According to HSE, Ga2SrP2 (P21/c) has a theoretical least direct gap of 1.93 eV and a theoretical band gap with spin-orbit coupling of 1.70 eV.
In experiments on NiMoO4 (C2/m), the smallest direct gap is 2.99 eV (single crystal, 295 K, optical absorption). According to r2SCAN+U, nickel molybdate (Cmcm) has a theoretical least direct gap of 3.73 eV.
According to HSE, K2Cu2UTe4 (C2/m) has a theoretical least direct gap of 1.20 eV.
According to HSE, rhenium tetrabromide (C2/m) has a theoretical least direct gap of 1.77 eV.
According to PBE0, KV2O13I3 (Ima2) (at the r2SCAN geometry) has a theoretical least direct gap of 3.55 eV.
According to HSE, AlNaSi3As2 (R3m) has a theoretical least direct gap of 0.77 eV.
In the lab, Ca2SnO4 (Pbam) shows a band gap of 5.05 eV. According to r²SCAN, calcium orthostannate (Cmmm) (spin-unpolarized) has a theoretical least direct gap of 3.51 eV.
At the HSE level, BeMgK2P2 (Ibam) shows a theoretical least direct gap of 2.44 eV and a theoretical band gap with spin-orbit coupling of 2.39 eV.
Measurements on V2CaO4 (Pnma) find an optical gap of 0.07 eV (onset of optical conductivity, optical conductivity from reflectivity). According to HSE, V2CaO4 (P21/c) has a theoretical least direct gap of 2.82 eV.
According to r2SCAN+U+rVV10, CuBiRbBr6 (P1) has a theoretical least direct gap of 0.90 eV and a theoretical band gap with spin-orbit coupling of 0.82 eV.
Experimentally, Sr2Ta2O7 (Cmcm) has a band gap of 4.6 eV. At the HSE level, strontium pyrotantalate (Cmcm) shows a theoretical least direct gap of 4.50 eV, a density of 7.00 g/cm³ and an energy above competing phases of -21 meV/atom.
According to HSE, BiAs3O6 (P-1) has a theoretical least direct gap of 4.10 eV, a theoretical band gap with spin-orbit coupling of 3.30 eV, a density of 4.55 g/cm³ and an energy above competing phases of 52 meV/atom.
According to HSE, TmDyNa2Te4 (P2/m) (remark: 4f levels left out) has a theoretical least direct gap of 1.79 eV, a theoretical band gap with spin-orbit coupling of 1.48 eV and a theoretical least direct gap with spin-orbit coupling of 1.48 eV.
According to HSE, NbCu3Te2Se2 (Cmm2) has a theoretical least direct gap of 2.12 eV, a theoretical band gap with spin-orbit coupling of 1.52 eV and a theoretical least direct gap with spin-orbit coupling of 2.11 eV.
At the HSE level, C6H10Ag2I2N2S2 (P-1) shows a theoretical least direct gap of 2.10 eV, a theoretical band gap with spin-orbit coupling of 1.91 eV and a theoretical least direct gap with spin-orbit coupling of 1.97 eV.
At the HSE level, Sr2Ir(OH)8 (P21/c) shows a theoretical least direct gap of 2.16 eV.